Computed values

## Na4Ba3SrH12 (Pm)
G0W0 from r2SCAN results
minimum direct band gap Eg (G0W0 on r2SCAN): 4.97 eV
Eg,dir − Eg (G0W0 on r2SCAN): 0.00 eV

## ZrIrSb (F-43m), start: r²SCAN
G0W0 from r2SCAN results
minimum direct band gap Eg (G0W0 on r2SCAN): 2.24 eV
Eg,dir − Eg (G0W0 on r2SCAN): 0.32 eV
measured: smallest direct gap = 1.9 eV (powder, diffuse reflectance)

## Ta2Ba2O7 (Cmcm, orthorhombic)
G0W0 from r2SCAN results
minimum direct band gap Eg (G0W0 on r2SCAN): 4.93 eV
Eg,dir − Eg (G0W0 on r2SCAN): 0.00 eV

## CdSb-type ZnAs
G0W0 from r2SCAN results
minimum direct band gap Eg (G0W0 on r2SCAN): 1.32 eV
Eg,dir − Eg (G0W0 on r2SCAN): 0.45 eV

## RaIF (P4/nmm, tetragonal)
G0W0 from r2SCAN results
minimum direct band gap Eg (G0W0 on r2SCAN): 6.48 eV
Eg,dir − Eg (G0W0 on r2SCAN): 0.00 eV

## LaRa2KO4 (Cmmm, orthorhombic)
G0W0 from r2SCAN results
minimum direct band gap Eg (G0W0 on r2SCAN): 4.45 eV
Eg,dir − Eg (G0W0 on r2SCAN): 0.12 eV

## K2AsF5 (Cmcm)
G0W0 from r2SCAN results
minimum direct band gap Eg (G0W0 on r2SCAN): 9.11 eV
Eg,dir − Eg (G0W0 on r2SCAN): 0.15 eV

## AlCd2KO4 (I-42m, tetragonal), start: r²SCAN
G0W0 from r2SCAN results
minimum direct band gap Eg (G0W0 on r2SCAN): 3.57 eV
Eg,dir − Eg (G0W0 on r2SCAN): 0.30 eV

## Bi2TeS2 (R3m, rhombohedral), start: r²SCAN
G0W0 from r2SCAN results
minimum direct band gap Eg (G0W0 on r2SCAN): 1.38 eV
Eg,dir − Eg (G0W0 on r2SCAN): 0.02 eV

## double perovskite MoMgSr2O6 (I4/m, tetragonal)
G0W0 from r2SCAN results
minimum direct band gap Eg (G0W0 on r2SCAN): 4.05 eV
Eg,dir − Eg (G0W0 on r2SCAN): 0.01 eV
measured: band gap = 2.7 eV (powder, diffuse reflectance)

## ScCsO2 (R3m, rhombohedral)
G0W0 from r2SCAN results
minimum direct band gap Eg (G0W0 on r2SCAN): 5.22 eV
Eg,dir − Eg (G0W0 on r2SCAN): 0.79 eV

## PdNaK (Pnma, orthorhombic), start: r²SCAN
G0W0 from r2SCAN results
minimum direct band gap Eg (G0W0 on r2SCAN): 0.89 eV
Eg,dir − Eg (G0W0 on r2SCAN): 0.19 eV

## CaTlI3 (Cmcm, orthorhombic), start: r²SCAN
G0W0 from r2SCAN results
minimum direct band gap Eg (G0W0 on r2SCAN): 5.31 eV
Eg,dir − Eg (G0W0 on r2SCAN): 0.19 eV

## SnGeTe2 (Cm), start: r²SCAN
G0W0 from r2SCAN results
minimum direct band gap Eg (G0W0 on r2SCAN): 0.69 eV
Eg,dir − Eg (G0W0 on r2SCAN): 0.02 eV

## rhombohedral YOCl
G0W0 from r2SCAN results
minimum direct band gap Eg (G0W0 on r2SCAN): 7.07 eV
Eg,dir − Eg (G0W0 on r2SCAN): 0.33 eV

## Si4OCl4 (P2/m, monoclinic), start: r²SCAN
G0W0 from r2SCAN results
minimum direct band gap Eg (G0W0 on r2SCAN): 3.29 eV
Eg,dir − Eg (G0W0 on r2SCAN): 0.32 eV

## Rb2O2 (Immm, orthorhombic)
G0W0 from r2SCAN results
minimum direct band gap Eg (G0W0 on r2SCAN): 4.61 eV
Eg,dir − Eg (G0W0 on r2SCAN): 0.06 eV

## ordered RbMg0.5Cd0.5I3 (Fm-3m, cubic), start: r²SCAN
G0W0 from r2SCAN results
minimum direct band gap Eg (G0W0 on r2SCAN): 2.38 eV
Eg,dir − Eg (G0W0 on r2SCAN): 0.00 eV

## SrPF7 (P-1, triclinic), start: r²SCAN
G0W0 from r2SCAN results
minimum direct band gap Eg (G0W0 on r2SCAN): 11.96 eV
Eg,dir − Eg (G0W0 on r2SCAN): 0.00 eV

## SnLuNa (F-43m, cubic)
G0W0 from r2SCAN results
minimum direct band gap Eg (G0W0 on r2SCAN): 1.35 eV
Eg,dir − Eg (G0W0 on r2SCAN): 0.09 eV

## spinel Rh2CdO4
G0W0 from r2SCAN results
minimum direct band gap Eg (G0W0 on r2SCAN): 2.17 eV
Eg,dir − Eg (G0W0 on r2SCAN): 0.00 eV

## orthorhombic Sr2Si (Pnma), start: r²SCAN
G0W0 from r2SCAN results
minimum direct band gap Eg (G0W0 on r2SCAN): 0.94 eV
Eg,dir − Eg (G0W0 on r2SCAN): 0.00 eV

## Ca3NaSbTe5 (Cm, monoclinic), start: r²SCAN
G0W0 from r2SCAN results
minimum direct band gap Eg (G0W0 on r2SCAN): 2.35 eV
Eg,dir − Eg (G0W0 on r2SCAN): 0.23 eV

## NaYO2 (C2/c), start: r²SCAN
G0W0 from r2SCAN results
minimum direct band gap Eg (G0W0 on r2SCAN): 6.82 eV
Eg,dir − Eg (G0W0 on r2SCAN): 0.00 eV

## VO2F (Cc, monoclinic), start: r²SCAN
G0W0 from r2SCAN results
minimum direct band gap Eg (G0W0 on r2SCAN): 3.89 eV
Eg,dir − Eg (G0W0 on r2SCAN): 0.03 eV

## RbSeO2F (Cm, monoclinic)
G0W0 from r2SCAN results
minimum direct band gap Eg (G0W0 on r2SCAN): 5.61 eV
Eg,dir − Eg (G0W0 on r2SCAN): 0.00 eV

## perovskite MgKF3 (Pm-3m, cubic)
G0W0 from r2SCAN results
minimum direct band gap Eg (G0W0 on r2SCAN): 12.75 eV
Eg,dir − Eg (G0W0 on r2SCAN): 0.33 eV

## ordered Ba0.5Ca0.5Be2As2 (P-3m1, trigonal)
G0W0 from r2SCAN results
minimum direct band gap Eg (G0W0 on r2SCAN): 1.39 eV
Eg,dir − Eg (G0W0 on r2SCAN): 0.60 eV

## Li2SiAs2 (P212121, orthorhombic), start: r²SCAN
G0W0 from r2SCAN results
minimum direct band gap Eg (G0W0 on r2SCAN): 2.31 eV
Eg,dir − Eg (G0W0 on r2SCAN): 0.00 eV

## BeB2S4 (P42/m, tetragonal)
G0W0 from r2SCAN results
minimum direct band gap Eg (G0W0 on r2SCAN): 4.92 eV
Eg,dir − Eg (G0W0 on r2SCAN): 0.00 eV

## Li5NS (P4/mmm), start: r²SCAN
G0W0 from r2SCAN results
minimum direct band gap Eg (G0W0 on r2SCAN): 4.28 eV
Eg,dir − Eg (G0W0 on r2SCAN): 1.11 eV

## LiZrNF2 (R3m), start: r²SCAN
G0W0 from r2SCAN results
minimum direct band gap Eg (G0W0 on r2SCAN): 5.98 eV
Eg,dir − Eg (G0W0 on r2SCAN): 0.51 eV